Calculations on Sc3CrO6 [R-3] with r²SCAN+U yield a 50 K vibrational entropy of 3 J/(mol K), a 100 K vibrational entropy of 22 J/(mol K), a 200 K vibrational entropy of 86 J/(mol K), a 298 K vibrational entropy of 151 J/(mol K), a 600 K vibrational entropy of 299 J/(mol K) and a 1000 K vibrational entropy of 420 J/(mol K).
With r²SCAN, we obtain for UVSe3 [Pnma] a 50 K vibrational entropy of 25.0 J/(mol K), a 100 K vibrational entropy of 71.5 J/(mol K), a 200 K vibrational entropy of 142.5 J/(mol K), a 298 K vibrational entropy of 189.5 J/(mol K), a 600 K vibrational entropy of 274.5 J/(mol K) and a 1000 K vibrational entropy of 337.5 J/(mol K).
With r²SCAN, we obtain for LaAlTeO6 [P-31c] a 50 K vibrational entropy of 11.7 J/(mol K), a 100 K vibrational entropy of 38.7 J/(mol K), a 200 K vibrational entropy of 100.8 J/(mol K), a 298 K vibrational entropy of 157.5 J/(mol K), a 600 K vibrational entropy of 287.1 J/(mol K) and a 1000 K vibrational entropy of 395.1 J/(mol K).
Calculations on K2MgSnTe4 [I-42m] with r²SCAN+rVV10 yield a 50 K vibrational entropy of 68.0 J/(mol K), a 100 K vibrational entropy of 159.2 J/(mol K), a 200 K vibrational entropy of 280.0 J/(mol K), a 298 K vibrational entropy of 356.0 J/(mol K), a 600 K vibrational entropy of 492.8 J/(mol K) and a 1000 K vibrational entropy of 594.4 J/(mol K).
With r²SCAN, we obtain for Tb2Ti2O7 [Fd-3m] a 50 K vibrational entropy of 30 J/(mol K), a 100 K vibrational entropy of 74 J/(mol K), a 200 K vibrational entropy of 165 J/(mol K), a 298 K vibrational entropy of 242 J/(mol K), a 600 K vibrational entropy of 409 J/(mol K) and a 1000 K vibrational entropy of 543 J/(mol K).
With r²SCAN, we obtain for TaMn2 [P63/mmc] a 50 K vibrational entropy of 6.0 J/(mol K), a 100 K vibrational entropy of 25.8 J/(mol K), a 200 K vibrational entropy of 63.3 J/(mol K), a 298 K vibrational entropy of 90.0 J/(mol K), a 600 K vibrational entropy of 140.1 J/(mol K) and a 1000 K vibrational entropy of 177.9 J/(mol K).
With r²SCAN+rVV10, we obtain for Mg4Se3S [Pmn21] a 50 K vibrational entropy of 28.0 J/(mol K), a 100 K vibrational entropy of 80.8 J/(mol K), a 200 K vibrational entropy of 175.2 J/(mol K), a 298 K vibrational entropy of 244.0 J/(mol K), a 600 K vibrational entropy of 376.0 J/(mol K) and a 1000 K vibrational entropy of 476.0 J/(mol K).
Calculations on MgAs2Te4 [R-3m] with r²SCAN+rVV10 yield a 50 K vibrational entropy of 49.7 J/(mol K), a 100 K vibrational entropy of 129.5 J/(mol K), a 200 K vibrational entropy of 235.9 J/(mol K), a 298 K vibrational entropy of 302.4 J/(mol K), a 600 K vibrational entropy of 422.8 J/(mol K) and a 1000 K vibrational entropy of 511.7 J/(mol K).
With r²SCAN+rVV10, we obtain for CsGaS3 [P21/c] a 50 K vibrational entropy of 36.0 J/(mol K), a 100 K vibrational entropy of 78.0 J/(mol K), a 200 K vibrational entropy of 140.0 J/(mol K), a 298 K vibrational entropy of 183.0 J/(mol K), a 600 K vibrational entropy of 265.5 J/(mol K) and a 1000 K vibrational entropy of 328.5 J/(mol K).
Calculations on Sr2MgBiSb [Cmc21] with r²SCAN+rVV10 yield a 50 K vibrational entropy of 38.0 J/(mol K), a 100 K vibrational entropy of 94.0 J/(mol K), a 200 K vibrational entropy of 169.0 J/(mol K), a 298 K vibrational entropy of 216.0 J/(mol K), a 600 K vibrational entropy of 302.0 J/(mol K) and a 1000 K vibrational entropy of 365.5 J/(mol K).
Measurements on Bi8Se9 (R-3m) find a standard entropy of 880.3 J/(mol K) (powder, 298 K, EMF of concentration cells). Calculations on Bi8Se9 [R-3m] with r²SCAN+rVV10 yield a 50 K vibrational entropy of 162 J/(mol K), a 100 K vibrational entropy of 371 J/(mol K), a 200 K vibrational entropy of 638 J/(mol K), a 298 K vibrational entropy of 801 J/(mol K), a 600 K vibrational entropy of 1093 J/(mol K) and a 1000 K vibrational entropy of 1309 J/(mol K).
Calculations on Rb2(NH3)2C2 [C2/m] with r²SCAN yield a 50 K vibrational entropy of 37 J/(mol K), a 100 K vibrational entropy of 92 J/(mol K), a 200 K vibrational entropy of 178 J/(mol K), a 298 K vibrational entropy of 239 J/(mol K), a 600 K vibrational entropy of 367 J/(mol K) and a 1000 K vibrational entropy of 479 J/(mol K).
Calculations on Na4Ga3Ge3O12I [P-43n] with r²SCAN yield a 50 K vibrational entropy of 60 J/(mol K), a 100 K vibrational entropy of 168 J/(mol K), a 200 K vibrational entropy of 373 J/(mol K), a 298 K vibrational entropy of 531 J/(mol K), a 600 K vibrational entropy of 874 J/(mol K) and a 1000 K vibrational entropy of 1152 J/(mol K).
With r²SCAN+rVV10, we obtain for ordered Mg0.25Cd0.75Se [P-43m] a 50 K vibrational entropy of 15.0 J/(mol K), a 100 K vibrational entropy of 34.0 J/(mol K), a 200 K vibrational entropy of 62.2 J/(mol K), a 298 K vibrational entropy of 80.6 J/(mol K), a 600 K vibrational entropy of 114.6 J/(mol K) and a 1000 K vibrational entropy of 140.0 J/(mol K).
With r²SCAN+rVV10, we obtain for KHC2O4 [P21/c] a 50 K vibrational entropy of 17.6 J/(mol K), a 100 K vibrational entropy of 50.4 J/(mol K), a 200 K vibrational entropy of 104.0 J/(mol K), a 298 K vibrational entropy of 144.8 J/(mol K), a 600 K vibrational entropy of 236.8 J/(mol K) and a 1000 K vibrational entropy of 320.8 J/(mol K).
Calculations on CrH2 [I4/mmm] with r²SCAN yield a 50 K vibrational entropy of 1.5 J/(mol K), a 100 K vibrational entropy of 7.5 J/(mol K), a 200 K vibrational entropy of 20.7 J/(mol K), a 298 K vibrational entropy of 31.5 J/(mol K), a 600 K vibrational entropy of 61.8 J/(mol K) and a 1000 K vibrational entropy of 93.3 J/(mol K).